Calculated properties

MgPSeS2 in C2/m by r²SCAN and r²SCAN+rVV10 => static k value 8
δ′-SrSiO3 by DFT-r2SCAN => crystal density 3.98 g/cm^3, decomposition energy ΔEd (compound minus competing phases) 26 meV per atom, E_coh per atom 6.24 eV/atom; vs experiment: SrSiO3 (hexagonal SrSiO3): density 3.65 g/cm³ (single crystal)
PdCu4Ge in #12 by DFT-r2SCAN => ωp 6.40 eV, RMS Fermi velocity 7.59 ×10⁵ m/s, ρλ 9.62 ×10⁻¹⁶ Ω m², minimum plasma energy ħω_p 5.91 eV, Drude plasma energy (maximum over directions) 7.03 eV, ρ0λ along the best axis 8.56 ×10⁻¹⁶ Ω m²
tetragonal InGaP2 (100) [zincblende (110)] with a cubic YPd3 (110) overlayer by r²SCAN+rVV10 with HSE06 band edges (remark: this method failed a lab check: a barrier's change between two metals on one substrate) => Schottky barrier to the conduction band 1.14 eV, Schottky barrier to the valence band 0.64 eV
DyAgTe2 in #113 by r²SCAN and r²SCAN+rVV10 (remark: signs depend on the cell's orientation) => r41 1.17 pm/V, r63 0.31 pm/V
monoclinic Ca3V2O8 (100)/trigonal SiO2 (10-10) by r²SCAN+rVV10 with HSE06 band edges => valence band lineup (Ca3V2O8 measured from SiO2) 1.19 eV, conduction band lineup (Ca3V2O8 measured from SiO2) -1.68 eV
HgZnSe2 in #31, mobile electrons by r²SCAN + spin-orbit coupling (remark: The undoped crystal's own electrons and holes change the coefficient by 10 μV/K or more up to 10¹⁸ per cm³ at 600 K and up to 10¹⁸ at 900 K, and the second set's often at heavier doping and lower temperature too. Those values hang on the gap, and on giving electrons and holes the same relaxation time. r2SCAN usually makes a gap too narrow) => peak relaxation-time-normalized power factor at 300 K 0.81 ×10¹⁰ W/(m K² s), peak relaxation-time-normalized power factor at 600 K 2.3 ×10¹⁰ W/(m K² s), peak relaxation-time-normalized power factor at 900 K 4.4 ×10¹⁰ W/(m K² s)
Fe8O9 in #2 by r²SCAN+U => second-order elastic constant C45 1.3 GPa, second-order elastic constant C46 -2.7 GPa, second-order elastic constant C56 0.4 GPa
tetragonal AgInS2 (110)/tetragonal InGaAs2 (112) [zincblende (110)], coincidence cell 2 by r²SCAN+rVV10 (remark: not checked against measurements) => valence band lineup (AgInS2 measured from InGaAs2) -0.65 eV, conduction band lineup (AgInS2 measured from InGaAs2) -0.10 eV
InSeS in #14 by r²SCAN + spin-orbit coupling => intrinsic Seebeck coefficient at 900 K with DOS scattering -710 μV/K
Cs3AuBr2 in #139 by rev-vdW-DF2 => elastic constant C13 1.87 GPa, elastic constant C33 29.90 GPa, elastic constant C44 2.66 GPa, Hill-averaged Poisson ratio 0.289, aggregate compressional wave velocity VP 2.083 km s⁻¹, polycrystalline shear wave velocity 1.135 km s⁻¹
Sr4ZnSi3 in #25 by DFT-r2SCAN => average volume of strontium atoms by Bader partitioning 22.3 Å^3, average volume of zinc atoms by Bader partitioning 33.6 Å^3, average volume of silicon atoms by Bader partitioning 35.9 Å^3
CuAlSeTe in #24 by DFT-r2SCAN => calculated energy band gap 1.2 eV
BaAg2Sn2 in #139, -1.5% (100) biaxial strain by DFT-PBEsol => atomic volume 25 Å³ per atom; vs experiment: unstrained BaAg2Sn2 (I4/mmm): volume 26.26 Å³/atom (diffraction)
MgIn2Te4 in #82 by r²SCAN+rVV10 shifted to the HSE06 gap => static refractive index n(0) 2.76, electronic contribution to the dielectric constant 7.64, refractive index n (λ = 589 nm) 3.30, optical anisotropy Δn in the long-wavelength limit 0.021, 589 nm birefringence 0.028, absorption threshold for vertical transitions at α = 1 μm⁻¹ 2.06 eV
Cu2Al2Se3S in #5, N-on-S substitution (N(S)), optimal growth conditions for forming the defect by r²SCAN with HSE06 band edges (remark: further charges may be stable) => defect formation energy at the valence band maximum (q = 0) 2.01 eV, defect formation energy at the valence band maximum (q = -1) 2.56 eV